DFT-r2SCAN predicts that K3Tl3ZrO8 in #166 has a field gradient Vzz (K) of -4.01 ×10²¹ V/m², a field gradient's asymmetry (K) of 0.58, a quadrupole coupling size (K) of 5.84 MHz, a highest NQR line (K) of 3.08 MHz, a field gradient Vzz (Tl) of 14.4 ×10²¹ V/m² and a field gradient's asymmetry (Tl) of 0.13.
DFT-r2SCAN gives YMg7Ni5 in #44 a colour CIELAB (L*) of 79, a colour CIELAB (a*) of 5, a colour CIELAB (b*) of 0.00 and a colour CIELAB (C*) of 5.
DFT-PBEsol predicts that MoSe3 (molybdenum triselenide) in #182 has a density of states within about 0.2 eV of the Fermi level of 0.785 states/eV per atom.
DFT-HSE06 gives I on Te's site in MoTe2 in P-6m2 (site 2h at 1/3 2/3 0.08) a transition level above valence band (+1/0) of 0.88 eV, a transition level below conduction band (+1/0) of 0.40 eV, a transition level above valence band (0/-1) of 1.25 eV and a transition level below conduction band (0/-1) of 0.02 eV.
r2SCAN+U, scaled to measurement predicts that ordered Cd0.5Zn0.5F2 in #88 has an energy of Mn²⁺'s emission from r2SCAN+U of 2.13 eV.
DFT-PBEsol gives CaZnSi in #109 a density of states within about 0.2 eV of the Fermi level of 0.471 states/eV per atom, a shear modulus (Hill average) of 38.08 GPa, a Young's modulus (Hill average) of 95.16 GPa, an elastic constant C11 of 96.71 GPa, an elastic constant C12 of 41.83 GPa and an elastic constant C13 of 37.29 GPa.
MS2 predicts that NdPO4 in P21/c has an energy of formation of -3.1 eV per atom. When NdPO4 (P21/c) is measured, the formation enthalpy is -1965 kJ/mol, or -3.394 eV/atom (monazite, powder, 298.15 K, high temperature drop solution calorimetry).
DFT-r2SCAN gives CaMg2Ga4 in #139 a volume of 20 Å³ per atom.
DFT-HSE06 predicts that LiSr4BiTe3 in #62 has a calculated band gap of 1.9 eV.
DFT-r2SCAN predicts that ZrAuGa in #187 has a highest phonon energy of 30 meV.
DFT-r2SCAN gives ErCo3B2 in #191 an electrons per atom (filled shells, Er 5d) of 2.3, a band centre from the Fermi level (filled shells, Er 5d) of -2.90 eV, an electrons per atom (filled shells, Co 3d) of 7.8, a band centre from the Fermi level (filled shells, Co 3d) of -2.12 eV, an electrons per atom (filled shells, B 2p) of 2.6 and a band centre from the Fermi level (filled shells, B 2p) of -3.96 eV.
DFT-r2SCAN gives Hf3Ge2 in #127 (T = 600 K) a cubic forces at classical thermal displacements percent of harmonic of 18, a four phonon percent of heat carrying phonons scattering of 6 and a tunnelling percent of conductivity of 3.
HSE06+SOC predicts that InP/In0.75Al0.25P on GaAs0.5625Sb0.4375(001) has an electron barrier from the first layer into the second of 0.335 eV, a hole barrier from the first layer into the second of 0.100 eV, a calculated first layer's gap of 1.394 eV and a calculated second layer's gap of 1.829 eV.
GW (G0W0 from r2SCAN) predicts that InGa3AsPSb2 in #24 has a calculated band gap of 0.7 eV.
r2SCAN with HSE06 band edges predicts that a zirconium monovacancy in Zr3GeO8 in #121 (Wyck. 4d, x/a = 0, y/b = 0.5, z/c = 0.25) has a transition level above valence band (+4/+3) of 0.65 eV, a transition level below conduction band (+4/+3) of 5.08 eV, a transition level above valence band (+3/+1) of 0.79 eV, a transition level below conduction band (+3/+1) of 4.94 eV, a transition level above valence band (+1/0) of 1.66 eV and a transition level below conduction band (+1/0) of 4.06 eV.
DFT-r2SCAN gives amorphous Fe88B7P5 (remark: a learned potential made the glass) a density of 7.390 g/cm³, a mean coordination of 12.415, a mean bond length of 2.545 Å and a formation energy of 0.052 eV/atom.
DFT-r2SCAN gives Sr2Pd4Zn5 in #69 a nearest neighbours (Pd–Zn) of 2.55 Å and a nearest neighbours (Sr–Pd) of 3.20 Å.
r2SCAN+rVV10 predicts that amorphous (SnO2)0.528(ZnO)0.228(WO3)0.207(Ga2O3)0.036 (remark: a learned potential made the glass) has an electronic dielectric constant of 4.08 and a static dielectric constant of 15.2.
DFT-r2SCAN predicts that Sr8Pd2Pt in #12 has a states at the Fermi level of 0.49 per eV per atom.
DFT-HSE06 predicts that Zr3TiO in #221 has a lowest optical phonon at the zone centre (negative if imaginary) of 158.9 cm⁻¹.
DFT-r2SCAN gives Y4N2Te2S in #12 (T = 300 K) a lattice thermal conductivity (a) of 4.4 W/(m K), a lattice thermal conductivity (b) of 5.4 W/(m K) and a lattice thermal conductivity (c) of 3.9 W/(m K).
DFT-r2SCAN predicts that Y8P3Se4S in R-3m has a resistivity times mean free path along worst axis of 30.2 ×10⁻¹⁶ Ω m².
r2SCAN+rVV10 predicts that the (101) Cu4HfTe4 surface in #121 (outermost layer half a layer of Cu, subsurface Te) has an outer atoms move out from slab middle (Cu) of -0.38 Å.
DFT-r2SCAN gives CoPS (cobalt phosphosulphide) in #31 (+2% [100] uniaxial strain, lateral dimensions fixed) an energy relative to the unstrained cell of 4.841 meV/atom and a uniaxial stress, positive in tension of 5.667 GPa.
DFT-r2SCAN gives Zr2RuPt3Si4 in #115 a volume of 16 Å³ per atom.
r2SCAN+rVV10 with HSE06 band edges gives tin on the sulfur site in 2H-stannic sulfide (remark: further charges may be stable) a zero phonon line (hole capture at charge +2) of 1.19 eV and a mean phonon energy (hole capture at charge +2) of 24 meV.
r2SCAN+rVV10 predicts that CaAg2F6 in #2 has a log moment slope with log volume of 0.20 and a hydrostatic bulk modulus of 68.7 GPa.
DFT-r2SCAN gives the (100) double perovskite tricalcium tellurate surface a surface energy of 1.4 J/m².
DFT-r2SCAN gives hexagonal Mn3Sn in P63/mmc a volume of 16 Å³ per atom. When it is measured, the volume is 15.77 Å³/atom (diffraction).
DFT-r2SCAN gives a pair made of substitutional carbon on the nitrogen site and substitutional yttrium on the aluminum site in AlN (aluminium nitride) (remark: C_N–Y_Al(+4) may not be converged) a transition level above valence band (+4/+3) of -0.23 eV.
DFT-r2SCAN predicts that LiInRh4O8 in #216 has an electron Frohlich coupling of 0.510, an electron polaron binding of 31 meV, an electron polaron mass of 0.57 m_e, a hole Frohlich coupling of 1.14, a hole polaron binding of 71 meV and a hole polaron mass of 3.2 m_e.
DFT-HSE06 gives CaAg3Cl6 in #2 a calculated least direct gap of 0.80 eV.